{"compound": "SO₂", "space_group": "Aea2, No. 41", "system": "under uniaxial strain of +1.6% in the [100] direction", "method": "PET-OMat-S+D3(BJ) (machine-learned potential)", "volume [Å³/atom]": 17.9, "lab value": "unstrained SO2 (Aea2): volume 18.45 Å³/atom (143 K, diffraction)"}
{"compound": "AlYO₃", "space_group": "R-3, No. 148", "method": "GGA-PBEsol", "volume [Å³/atom]": 11.2, "lab value": "AlYO3 (P63/mmc): volume 12.34 Å³/atom (diffraction)"}
{"compound": "Ba₂Au₂Na₂TeSe₃", "space_group": "P1, No. 1", "method": "PET-OMat-S (machine-learned potential)", "volume [Å³/atom]": 32.4}
{"compound": "Rh₂Ni", "space_group": "Immm, No. 71", "method": "GGA-PBEsol", "volume [Å³/atom]": 12.5}
{"compound": "MgPt₅", "space_group": "P4/mmm, No. 123", "method": "MACE-MPA-0 (machine-learned potential)", "volume [Å³/atom]": 15.6}
{"compound": "ilmenite-type NaNbO3", "space_group": "R-3", "method": "AM05", "volume [Å³/atom]": 13.1, "lab value": "volume 12.83 Å³/atom (diffraction)"}
{"compound": "Cr₂AlSrO₈", "space_group": "Cm, No. 8", "method": "r2SCAN+U", "volume [Å³/atom]": 13.6}
{"compound": "C₁₁H₇Cl₃N₂O", "space_group": "P-1, No. 2", "method": "r2SCAN+rVV10", "volume [Å³/atom]": 11.8, "lab value": "volume 12.67 Å³/atom (294 K, diffraction)"}
{"compound": "Cm₂Zr₂O₇", "space_group": "Fd-3m, No. 227", "method": "r²SCAN", "volume [Å³/atom]": 13.8}
{"compound": "Ca4Al6O13", "space_group": "I-43m", "method": "r²SCAN", "volume [Å³/atom]": 14.8, "lab value": "volume 15.12 Å³/atom (diffraction)"}
{"compound": "Pd₅Mn", "space_group": "P-62m, No. 189", "method": "r²SCAN", "remark": "not the ground state", "volume [Å³/atom]": 15.0}
{"compound": "Ni₃CoMn", "space_group": "Cm, No. 8", "method": "MEAM (force field)", "volume [Å³/atom]": 11.2}